Simulation summary

compound; space group; case; method; remark; result; experiment
K4NiBr6; R-3c; -; r²SCAN+U+rVV10; -; "mean Bader basin volume V_Bader of K 21.4 Å^3; mean Bader basin volume V_Bader of Ni 11.7 Å^3; mean Bader basin volume V_Bader of Br 39.1 Å^3"; -
wurtzite gallium(III) nitride; P6_3mc, #186; Be-for-Ga substitution next to a Cd-for-Ga substitution; r2SCAN; the host may rearrange around Be_Ga–Cd_Ga(+1); metastable donor level (+/0) above E_v -0.58 eV; -
Ir7 Rh2; P-31m, #162; -; r2SCAN; -; bulk modulus B_0 358 GPa; -
Al1 Ga1 Ru2; Fm-3m, #225; lattice fixed to that of Co2GaAl; SOGGA; -; "electronic DOS in a window of about ±0.2 eV centered on the Fermi energy 0.651 states/eV per atom; mean magnitude of the group velocity on the Fermi surface 6.028 10⁵ m/s"; -
NaPm(SeO4)2; I-4m2; -; r2SCAN; -; "EFG V_zz (Na) 0.052 ×10²¹ V/m²; quadrupole asymmetry parameter for sodium 0.00; absolute value of the nuclear quadrupole coupling constant of sodium 0.130 MHz; max. NQR freq. (Na) 0.065 MHz"; -
Ru1 Sc1 Sn1; I4/mmm, #139; -; r2SCAN; -; "ε_1 at 633 nm 14; absorptive part ε_2 of the complex permittivity for 633 nm light 21"; -
Sc4GeTe2S; P2/m; -; r2SCAN; metallic, and in good metals electrons carry most of the heat; "B/G 1.51; compressional wave velocity 5.39 km s⁻¹; shear-wave speed c_s 3.20 km s⁻¹; mean sound velocity v_m 3.54 km s⁻¹; Θ_D 375 K; κ_min 0.83 W/m·K"; -
C17H17BrO3; P-1, #2; -; r²SCAN+rVV10; -; "hole eff. mass (6° from [110]) 4.1 m_0; hole eff. mass (11° from [1−10]) 7.9 m_0"; -
magnesium tetraboride; Pnma, #62; -; HSE06+D3; -; average volume per atom 8.6 A^3/atom; volume = 9.04 Å³/atom (diffraction)
O2 S1 Sc1 Y1; P4mm, #99; positive charge carriers (holes); HSE06 + spin-orbit coupling; -; "S (900 K, doping 1e+18 cm⁻³) 824 uV/K; S (900 K, doping 1e+19 cm⁻³) 626 uV/K; S (900 K, doping 1e+20 cm⁻³) 428 uV/K; S (900 K, doping 1e+21 cm⁻³) 231 uV/K"; -
Ca6 Cr1 La2 Mn7 O24; P-1, #2; -; r²SCAN+U; -; "closest Mn–O contact distance 1.87 Å; closest Cr–O contact distance 1.97 Å; closest Ca–O contact distance 2.30 Å; closest La–O contact distance 2.41 Å"; -
Cs1 H5 K2 Rb2; C2/m, #12; -; HSE06; -; calculated minimum direct band gap 3.831 eV; -